First-principles data

## CaAtBr (C2/m)
r2SCAN+rVV10 results
field gradient Vzz (Br): -3.18 ×10²¹ V/m²
field gradient's asymmetry (Br): 0.57
quadrupole coupling size (Br): 23.7 MHz
highest NQR line (Br): 12.5 MHz

## Sc4AuGa3 (P4/mmm)
SevenNet-l3i5 (machine-learned potential) results
shear modulus (Hill average): 13.00 GPa
Young's modulus (Hill average): 36.99 GPa
elastic constant C11: 88.17 GPa
elastic constant C12: 82.04 GPa
elastic constant C13: 73.17 GPa
elastic constant C33: 90.34 GPa

## BaCa2WN4 (Pmn21)
r2SCAN meta-GGA results
hole mass (along a): 0.89 m_e
hole mass (along c): 4.4 m_e
hole mass (along b): 9.9 m_e

## CaYSe2 (P4/mmm), S on the Se site (next to 4 Ca and 2 Y), 12.5% S
DFT-LDA results
density of states within about 0.4 eV of the Fermi level: 0.318 states/eV per atom

## wurtzite BeO, Li on the Be site neighboring an O vacancy
r2SCAN meta-GGA results
remark: Li_Be–v_O(-3) is lower with its parts further apart
binding energy (positive if they attract) (Li_Be(-1) + v_O(-2) → Li_Be–v_O(-3)): -0.99 eV

## BaNi2Al (Pmmn)
r2SCAN meta-GGA results
volume: 21 Å³/atom

## Rh3CdB (Pm-3m)
r2SCAN meta-GGA results
density: 10.35 g/cm³
energy above competing phases: 57 meV/atom
cohesive energy: 4.95 eV/atom
states at Fermi level: 0.82 per eV per atom

## UB2O6 (C2/c)
rVV10 results
remark: doubtful: differences from other cells or methods may come from unequal k-meshes, smearings or other settings
hole mass (harmonic mean over directions): 5.444 m_e

## α-Al2O3 (R-3c), Ru at an interstitial site, in the growth that favours it most
r2SCAN with HSE06 band edges results
remark: further charges may be stable
formation energy with Fermi level at valence band top (charge -2): 25.10 eV
formation energy with Fermi level at valence band top (charge -3): 33.68 eV
formation energy with Fermi level at valence band top (charge -4): 41.48 eV

## La2MgPtO6 (R-3)
r2SCAN meta-GGA results
elastic constant (C15): 14.1 GPa

## La0.75Y2.25Ru (Pnma), randomly substituted solid solution
r2SCAN meta-GGA results
remark: The cell didn't keep the structure that is given, since the atoms of one kind of site moved 0.22 Å together, so its values are those of a distorted form
mixing energy: 9.8 meV/atom
interaction parameter: 0.070 eV per shared site
density: 6.00 g/cm³
volume above Vegard's law: 0.6 %

## Sc3CoSn3Ge2 (P-62m)
DFT-LDA results
remark: doubtful: it includes the strain energy of another functional's geometry
formation energy: -0.5 eV/atom

## Ti8PdCu3 (P4/mmm)
r2SCAN meta-GGA results
elastic constant (C11): 227 GPa
elastic constant (C12): 69.9 GPa
elastic constant (C13): 120 GPa
elastic constant (C33): 175 GPa
elastic constant (C44): 88.5 GPa
elastic constant (C66): 46.2 GPa

## K2NpBr4Cl2 (C2/m)
r2SCAN+U results
sizes of spin moments (with spin-orbit coupling, Np): 2.75 μB
net spin moment (with spin-orbit coupling): 2.88 μB per formula unit

## MgSrPdAg (R3m)
HSE06 hybrid DFT results
calculated band gap: 0.0 eV

## HoCrB4 (Pbam)
HSE06 hybrid DFT results
density: 7.40 g/cm³
energy above competing phases: -136 meV/atom

## Ca2MgGa6 (P-3m1)
r2SCAN meta-GGA results
width of hyperbolic range: 0.00 eV
mean interband ε2 from 800 to 2500 nm: 58

## crystalline Nb3Al/amorphous ZrO2 stack, with 7 O/nm² at the interface
r2SCAN with HSE06 band edges results
remark: a learned potential made the glass; doubtful
hole barrier: 4.028 eV

## Ti4CrRh3 (P4/mmm)
r2SCAN meta-GGA results
log moment slope with log volume: 6.81
hydrostatic bulk modulus: 183 GPa

## Na3LaBi2S6 (C2/m)
r2SCAN meta-GGA results
electron effective mass: 0.83 m_e

## Sc2Fe5C4 (Fmmm)
r2SCAN meta-GGA results
density: 6.16 g/cm³

## K2NiF4-type Ba2ZrO4
LAK results
volume: 17 Å³/atom
observed: volume = 17.16 Å³/atom (diffraction)

## Er4O3Br4 (Pmm2)
r2SCAN+rVV10 results
hole mass (along b): 3.1 m_e
hole mass (along a): 3.3 m_e
hole mass (along c): 15 m_e

## cubic PbS(100) on β-TeO3(10-11)
r2SCAN+rVV10 results
work of separation: 1.30 J/m²
shortest distance across: 1.61 Å
interface dipole: -1.31 eV